DFT-r2SCAN run on ordered Sr0.5Ca0.5SnO3 in Pmc21, 600 K finished: frequency at which the normalised accumulated lattice thermal conductivity reaches 50% = 70 cm-1, frequency at which the normalised accumulated lattice thermal conductivity reaches 90% = 316 cm-1
rev-vdW-DF2 run on NbSeTe, two-dimensional crystal, 180°-twisted bilayer, Se-on-Nb stacking (remark: doubtful) finished: WF = 5.26 eV
r2SCAN+rVV10 with HSE06 band edges run on Fm-3m NaCl(100) on P-3m1 Ho2O2Se(0001), fit 2 (remark: 4f levels left out) finished: VBO (NaCl relative to Ho2O2Se) = -2.80 eV, CBO (NaCl relative to Ho2O2Se) = 0.926 eV
DFT-HSE06 run on C19H15NO4 in P-1 finished: computed electronic band gap = 3.68 eV
DFT-r2SCAN run on Sc3Pd2Ag in P4/mmm finished: minimum scandium–palladium bond distance d_min = 2.85 angstrom, minimum scandium–silver bond distance d_min = 2.96 angstrom
r2SCAN+rVV10 shifted to the HSE06 gap run on C30H24CoN4O8 in P-1 finished: long-wavelength limit of the optical refractive index n∞ = 1.79, ε_inf = 3.20, n(589 nm) = 1.84, Δn (long-wavelength limit) = 0.469, birefringence Δn at 589 nm = 0.542, Vd = 18
r2SCAN+rVV10 run on Rb2NaAcCl6 in P21/c finished: mean Bader effective charge QB of Rb = 0.87 e, mean Bader effective charge QB of Na = 0.89 e, mean Bader effective charge QB of Ac = 2.24 e, mean Bader effective charge QB of Cl = -0.81 e
DFT-r2SCAN run on LaYO3 in P21/m finished: vibrational Helmholtz energy A_vib at 50 K = 54 meV per atom, vibrational Helmholtz energy A_vib at 100 K = 52 meV per atom, vibrational Helmholtz energy A_vib at 200 K = 41 meV per atom, vibrational Helmholtz energy A_vib at 298 K = 21 meV per atom, vibrational Helmholtz energy A_vib at 600 K = -78 meV per atom, vibrational Helmholtz energy A_vib at 1000 K = -267 meV per atom
DFT-r2SCAN run on Ca4YS5 in I4/mmm finished: imaginary dielectric function ε2 (interband only) at 3 eV = 0.08, imaginary dielectric function ε2 (interband only) at 5 eV = 4.4
r2SCAN+rVV10 run on Mn(SCN)2 in C2/m finished: average Bader volume of Mn = 11.3 Å^3, average Bader volume of C = 10.0 Å^3, average Bader volume of N = 18.8 Å^3, average Bader volume of S = 26.4 Å^3
HSE06 + SOC run on LaMg2NbN4 in Pmn21, conduction electrons finished: Seebeck coefficient at 900 K and a carrier concentration of 1e+18 cm⁻³ = -598 μV/K, Seebeck coefficient at 900 K and a carrier concentration of 1e+19 cm⁻³ = -401 μV/K, Seebeck coefficient at 900 K and a carrier concentration of 1e+20 cm⁻³ = -217 μV/K, Seebeck coefficient at 900 K and a carrier concentration of 1e+21 cm⁻³ = -112 μV/K
DFT-r2SCAN run on TiW in I4/mmm finished: minimum titanium–tungsten bond distance d_min = 2.70 angstrom, smallest tungsten–tungsten separation d_min = 2.73 angstrom
DFT-HSE06 run on BaSbF6 in C2/m finished: highest Sb on-site moment magnitude within atom-centered spheres = 0.18 μ_B
PET-OMat-S (machine-learned potential) run on YNi4Si in Cmmm finished: frequency of the lowest Γ-point optical mode (negative values denote imaginary frequencies) = 109.3 cm-1
DFT-r2SCAN run on Hf2Ni2Ir in P4/mbm finished: hafnium electric field gradient (Vzz) = -2.40 ×10²¹ V/m², absolute value of eQV_zz/h at the hafnium nucleus = 196 MHz, nickel electric field gradient (Vzz) = 8.90 ×10²¹ V/m², Ni-site field-gradient asymmetry parameter = 0.33
DFT-r2SCAN run on Ba4O3F2 in C2/m, at 300 K finished: size of cubic forces relative to harmonic forces in per cent for classical thermal motion = 21, Γ_4ph as a percentage of Γ_total for heat-carrying phonons = 14, percentage of lattice thermal conductivity from wave-like tunnelling = 16
DFT-r2SCAN run on CuPaBO5 in C2/c finished: minimum boron–oxygen bond distance d_min = 1.48 angstrom, minimum copper–oxygen bond distance d_min = 1.93 angstrom, minimum protactinium–oxygen bond distance d_min = 2.06 angstrom
DFT-r2SCAN run on Ba3AuAl4 in Pmmn finished: reflectivity for light of wavelength 450 nm = 48 %, reflectivity for light of wavelength 550 nm = 49 %, reflectivity for light of wavelength 633 nm = 51 %, reflectivity for light of wavelength 650 nm = 51 %
PBE0 run on HfO2 in Pca21, La on Hf's site next to Mg on Hf's site finished: Eb for La_Hf^{-1} + Mg_Hf^{-2} ⇌ (La_Hf–Mg_Hf)^{-3} (positive = bound) = -0.19 eV
DFT-r2SCAN run on CaNi5Sn3 in Cmcm finished: imaginary dielectric function ε2 (interband only) at 0.5 eV = 82, imaginary dielectric function ε2 (interband only) at 0.75 eV = 42, imaginary dielectric function ε2 (interband only) at 1 eV = 31, imaginary dielectric function ε2 (interband only) at 1.25 eV = 26, imaginary dielectric function ε2 (interband only) at 1.5 eV = 20, imaginary dielectric function ε2 (interband only) at 2 eV = 14
r2SCAN+U run on Na4CuMo3O12 in P-1 finished: energy above the hull (EAH) = 13 meV per atom, D_calc = 3.73 g/cm³
DFT-PBEsol run on CdIn4As4Se in R3m finished: elastic constant C44 = 20.54 GPa, ν_VRH = 0.310, longitudinal wave speed cL in a polycrystal = 3.925 km s⁻¹, transverse elastic wave velocity in the polycrystal = 2.059 km s⁻¹, Debye temperature (elastic) = 225.2 K
DFT-HSE06 run on zinc-blende AlAs in F-43m, O on As's site next to a vacancy of As (remark: the host may rearrange around O_As–v_As(0); O_As–v_As can rearrange into a lower defect) finished: Eb for Fermi energy at mid-gap (positive = bound) = 0.82 eV, Eb for neutral defects (positive = bound) = 1.52 eV
DFT-r2SCAN run on ordered Cd0.125Zn0.875Se in F-43m finished: Raman shift Δν̃ of the most intense peak = 172 cm-1, percentage of the total Raman spectral area in the strongest line = 29, scattering efficiency of the strongest Raman-active phonon = 27 ×10⁻⁹ per cm per sr, spectrally integrated Raman efficiency (all bands) = 93 ×10⁻⁹ per cm per sr, ⟨ε∞⟩ = 6.45
DFT-r2SCAN run on BaMgZn2 in Pnma finished: orbital-resolved DOS at EF for Ba 5d (eV⁻¹ per Ba atom) = 0.90, orbital-resolved DOS at EF for Zn 3d (eV⁻¹ per Zn atom) = 0.006
DFT-r2SCAN run on BaRh6Ge4 in P-6m2 finished: bare plasma frequency ωpl = 2.95 eV, RMS Fermi velocity = 3.82 ×10⁵ m/s, λ × ρ0 = 23.3 ×10⁻¹⁶ Ω m², lowest Drude plasma frequency = 2.81 eV, Drude plasma energy (maximum over directions) = 3.22 eV, ρλ product along the best axis = 20.2 ×10⁻¹⁶ Ω m²
DFT-r2SCAN run on wurtzite ZnO in P63mc, F_O–H_i complex (remark: F_O–H_i(+2) is lower with its parts further apart) finished: Eb for F_O^{+1} + H_i^{+1} ⇌ (F_O–H_i)^{+2} (positive = bound) = -0.49 eV
DFT-r2SCAN run on wurtzite ZnS finished: compression modulus = 78 GPa [observed: bulk modulus = 80 GPa (energy-dispersive x-ray diffraction in a diamond anvil cell)]
r2SCAN+rVV10 run on C10H16FeN6O2 in Cc finished: energy above the hull (EAH) = 307 meV per atom, crystal binding energy relative to isolated atoms = 4.47 eV/atom, D_calc = 1.58 g/cm³
DFT-r2SCAN run on MgNiGaO4 in Imma finished: V/N = 9.9 Å^3/atom
DFT-r2SCAN run on Pd7Ag4Au in P-1 finished: orbital-resolved DOS at EF for Pd 4d (eV⁻¹ per Pd atom) = 0.92, orbital-resolved DOS at EF for Ag 4d (eV⁻¹ per Ag atom) = 0.059, orbital-resolved DOS at EF for Au 5d (eV⁻¹ per Au atom) = 0.22
HSE06 + SOC run on Ag2O3 in Fdd2, conduction electrons finished: Seebeck coefficient at 900 K and a carrier concentration of 1e+18 cm⁻³ = -719 μV/K, Seebeck coefficient at 900 K and a carrier concentration of 1e+19 cm⁻³ = -521 μV/K, Seebeck coefficient at 900 K and a carrier concentration of 1e+20 cm⁻³ = -324 μV/K, Seebeck coefficient at 900 K and a carrier concentration of 1e+21 cm⁻³ = -140 μV/K